Calculated properties

crystal & space group & case & method & remark & result & observed \\
\hline
monoclinic Ga$_2$AlLi$_3$S$_6$ & C2 & 2D sheet, 3-layer-thick film & DFT-LDA & doubtful: it includes the strain energy of another functional's geometry & cleavage energy E$_{cl}$ 0.3 J m⁻² & - \\
C-type AlP3O9 & Cc & - & r²SCAN+rVV10 & - & atomic volume 11 Å³/atom & volume = 11.39 Å³/atom (diffraction) \\
KCdSb & P4/nmm & - & r²SCAN & without LO-TO splitting & highest phonon wavenumber at q = 0 (without LO–TO splitting) 145 1/cm & - \\
tetragonal Mg$_3$Sc & P4/nmm & point defect H$_{\mathrm{i}}$ & r²SCAN & - & H binding energy (one added atom) 1.10 eV; V(host + one H atom) − V(host) 1.3 Å³; change in total magnetic moment of the cell on adding one H atom -0.98 Bohr magnetons & - \\
tetragonal NiYTe & P4/nmm & - & GGA-PBE & - & density 6.44 g/cc; E$_{coh}$ 4.36 eV atom⁻¹; total DOS at the Fermi energy 0.50 per eV per atom & - \\
hexagonal SnKN & P6$_3$mc & - & optB86b-vdW & - & density 4.64 g/cc & - \\
Ca2C2NCl & P21/m & - & r²SCAN & - & density 2.55 g/cc; E$_{coh}$ 5.38 eV atom⁻¹ & - \\
hexagonal Pt$_2$Sr$_2$I & P6$_3$/mmc & - & r²SCAN+rVV10 & the magnetic order is undecided & total magnetic moment per atom 0.1 μB/atom & - \\
monoclinic Re$_2$Tb$_2$C$_3$ & C2/m & - & PET-OMat, Reuss's bound at 300 K, on a structure that the potential relaxed and DFT didn't & - & Reuss bulk modulus at room temperature from a machine-learning interatomic potential 153 GPa & - \\
tetragonal FeLi$_4$Sb$_2$ & P4/nmm & - & r²SCAN, averaged at 300 K & - & average effective mass of holes 1.08 m0 & - \\
tetragonal BiY$_2$O$_2$ & I4/mmm & - & r²SCAN+rVV10 & - & transparency bandwidth above the lowest plasmon energy 0.41 eV; width of the photon-energy interval showing hyperbolic behaviour 1.97 eV; C*$_{ab}$ 48; perceptual lightness L* 70; a* (+ red, − green) 25; b* component in CIE L*a*b* color space 41 & - \\
gamma-titanium aluminide & P4/mmm & - & EAM (force field) & without LO-TO splitting & highest phonon wavenumber at q = 0 (without LO–TO splitting) 411 1/cm & - \\
monoclinic Rb$_2$B$_2$Se$_7$ & C2/c & - & r²SCAN+rVV10 & - & density 4.09 g/cc; signed distance to the hull of all other phases (positive above) -12 meV per atom; E$_{coh}$ 3.63 eV atom⁻¹ & - \\
monoclinic sodium cuprate(III) & C2/m & - & HSE & - & calculated lowest direct bandgap 2.819 eV & - \\
BaSn4Ta4O15 & Cm & gap: G0W0, wavelength: 285, thickness: 500 & r²SCAN & - & calculated E$_P$ at the smallest direct gap 0.01 eV & - \\
Fe3Co4Ge & Im-3m & transition: Curie & PBE force theorem & - & Weiss constant θ from force-theorem J$_{ij}$ 1398 K; magnon bandwidth W (force theorem) 875 meV; spin-wave stiffness D from the magnetic force theorem 457 meV Å² & - \\
Lu2Ni8Be9 & R-3m & - & r²SCAN & - & density 7.46 g/cc; signed distance to the hull of all other phases (positive above) 86 meV per atom; E$_{coh}$ 4.55 eV atom⁻¹; total DOS at the Fermi energy 0.68 per eV per atom & - \\
trigonal ZnMgTe$_2$ & P3m1 & - & PET-OMAD-S (machine-learned potential) & - & shear modulus (VRH average) 15.44 GPa; aggregate Young's modulus Y (VRH) 41.15 GPa; elastic constant C$_{11}$ 61.68 GPa; elastic constant C$_{12}$ 32.04 GPa; elastic constant C$_{13}$ 26.05 GPa; elastic constant C$_{33}$ 77.29 GPa & - \\
KScTi2O6 & Amm2 & - & GGA-PBEsol & doubtful & m$_e$* 1.90 m0 & - \\
Ta2NbPO10 & Amm2 & - & r²SCAN+D3(BJ) & - & calculated E$_{gap}$ 3.6 eV & - \\
tetragonal Rb$_5$Cl$_4$I & P4/mmm & P = 1 GPa & r²SCANh & - & calculated E$_{gap}$ 5.2 eV & - \\
hexagonal Re$_2$C & P6$_3$/mmc & - & r²SCAN+rVV10 & - & density 18.59 g/cc; signed distance to the hull of all other phases (positive above) -37 meV per atom; E$_{coh}$ 8.01 eV atom⁻¹; total DOS at the Fermi energy 0.24 per eV per atom & - \\
monoclinic Sb$_2$AsO$_8$P & P2$_1$/m & - & r²SCAN & - & total magnetic moment per atom 0.0 μB/atom & - \\
(0001)-oriented hcp lutetium surface & - & 21.9 Å slab & r²SCAN & doubtful: it includes the strain energy of another functional's geometry & surface energy σ 1.3 J m⁻² & - \\